Computed values

## Ba2CaF6 (space group Immm), (001) surface, ending in Ba over 2 F, from the bulk band edges
DFT-r2SCAN results
surface ionization energy: 6.42 eV

## NiRh2Zn (space group I-4m2)
DFT-r2SCAN results
field gradient Vzz (Ni): 0.18 ×10²¹ V/m²
field gradient's asymmetry (Ni): 0.00
quadrupole coupling size (Ni): 0.694 MHz
highest NQR line (Ni): 0.347 MHz
field gradient Vzz (Zn): 1.57 ×10²¹ V/m²
field gradient's asymmetry (Zn): 0.00

## sinoite (Si2ON2), B atom occupying an O lattice site, in the growth limit that most favours this defect
r2SCAN with HSE06 band edges results
remark: further charges may be stable
formation energy with Fermi level at valence band top (charge +1): 2.51 eV
formation energy with Fermi level at valence band top (charge 0): 4.91 eV
formation energy with Fermi level at valence band top (charge -2): 13.85 eV

## monoclinic ZrO2 (space group P21/c), Ta atom occupying a Zr lattice site adjacent to a Si atom occupying a Zr lattice site
DFT-HSE06 results
binding energy (positive if they attract) (Si_Zr(+1) + Ta_Zr(+1) → Si_Zr–Ta_Zr(+2)): 0.12 eV
binding energy (positive if they attract) (Si_Zr(0) + Ta_Zr(+1) → Si_Zr–Ta_Zr(+1)): 0.31 eV
binding energy (positive if they attract) (Si_Zr(-1) + Ta_Zr(0) → Si_Zr–Ta_Zr(-1)): 0.24 eV

## Ba3Sc2S6 (space group I4/mmm)
r2SCAN+rVV10 results
electron density of states mass: 1.7 m_e
effective density of conduction states at 300 K: 5.7e+19 per cm³
distance to the next conduction band: 1.39 eV
hole mass: 0.66 m_e
hole density of states mass: 1.3 m_e
effective density of valence states at 300 K: 3.8e+19 per cm³

## tetragonal GeO2(110) on top of TiO2(110) (P42/mnm), fit 2
r2SCAN+rVV10 results
work of separation: 2.39 J/m²
shortest distance across: 1.90 Å
interface dipole: 0.959 eV

## Ag2PbTe2S (space group Cmc21)
DFT-HSE06 results
theoretical least direct gap: 0.15 eV

## W2MoSe2S4 (space group P-6m2), N atom occupying a S lattice site, Wyckoff site 2h, x = 1/3, y = 2/3, z = 0.41
r2SCAN+rVV10 with HSE06 band edges results
unpaired electrons (charge 0): 1
unpaired electrons (charge -1): 0.00

## Pt2SbTe3 (space group P-1)
DFT-r2SCAN results
density: 9.81 g/cm³
energy above competing phases: 20 meV/atom
cohesive energy: 3.89 eV/atom
states at Fermi level: 0.25 per eV per atom

## bismuthinite (Bi2S3) (space group Pnma), (100) surface, ending in S over Bi
r2SCAN+rVV10 results
surface energy: 0.30 J/m²

## Ag2CdGeS4 (space group Pna21), holes
HSE06+SOC results
Seebeck coefficient at 900 K (doping 1e+18 per cm³): 744 μV/K
Seebeck coefficient at 900 K (doping 1e+19 per cm³): 545 μV/K
Seebeck coefficient at 900 K (doping 1e+20 per cm³): 348 μV/K
Seebeck coefficient at 900 K (doping 1e+21 per cm³): 163 μV/K

## Ru5NiAl6 (space group Cmmm)
rev-vdW-DF2 results
density of states within about 0.4 eV of the Fermi level: 0.613 states/eV per atom

## ScPd2Al (space group P63/mmc)
DFT-r2SCAN results
width of hyperbolic range: 0.00 eV
mean interband ε2 from 800 to 2500 nm: 28

## BaCaMgSbP (space group Cmc21), C atom occupying a P lattice site, in the growth limit that most favours this defect
r2SCAN+rVV10 with HSE06 band edges results
formation energy with Fermi level at valence band top (charge 0): 2.30 eV
formation energy with Fermi level at valence band top (charge -1): 2.90 eV

## LaTiAsO (space group P4/nmm)
DFT-r2SCAN results
unscreened plasma energy of free electrons: 2.88 eV
least unscreened plasma energy over polarisations: 0.35 eV
lowest plasmon: 1.13 eV
width of clear window above plasmon: 0.00 eV
sunlight absorbed by an opaque piece: 69 %
daylight through a 10 nm film: 63 %

## SrCu2O3 (space group Cmmm)
r2SCAN+U results
largest atomic moment: 0.59 μB
magnetisation: 0.00 T
lead of parallel spins over the best other order: -167 meV per magnetic atom

## C2H5ClN4 (space group P21/c)
r2SCAN+rVV10 results
electron mass (along c): 5.0 m_e
electron mass (along b): 6.7 m_e

## K2TaCl6 (space group Fm-3m), +1% biaxial strain parallel to (110)
DFT-r2SCAN results
volume: 27.1 Å³ per atom
measured: unstrained K2TaCl6 (Fm-3m): volume 27.72 Å³/atom (293 K, diffraction)

## Ca2Ni2Rh3B4 (space group Fmmm)
DFT-r2SCAN results
width of hyperbolic range: 0.00 eV
mean interband ε2 from 800 to 2500 nm: 28

## Fd-3m La2Hf2O7(110) on Fm-3m Cs2ZrCl6(110)
r2SCAN+rVV10 results
work of separation: 0.515 J/m²
shortest distance across: 3.04 Å
interface dipole: -0.290 eV

## La2Ni4AlP3 (space group P-4m2)
DFT-r2SCAN results
colour CIELAB (L*): 72
colour CIELAB (a*): -3
colour CIELAB (b*): 2
colour CIELAB (C*): 4

## TaPt3Se8 (space group C2/m), under 2 GPa pressure
r2SCAN+D3(BJ) results
density of states within about 0.4 eV of the Fermi level: 0.290 states/eV per atom

## Ir2ZrGe (space group Cmcm), 193Ir Mössbauer spectrum
DFT-r2SCAN results
isomer shift against Ir metal (Ir): 0.03 mm/s

## amorphous Al25Hf12.5O62.5, Cd atom occupying an Al site
DFT-HSE06 results
remark: this method missed its lab check; a learned potential made the glass; only 3 of 6 sites gave a value
standard deviation over sites of the vertical level above valence band (charge 0 to -1): 0.57 eV